Compound  Space group  Functional  Volume [Å^3/atom]  experiment
sodium hydride  F-43m  r²SCAN+rVV10  17.3  NaH (Fm-3m): volume = 14.53 Å³/atom (diffraction)
O6Rb2TiU  P4mm  DFT-r2SCAN  14.5  -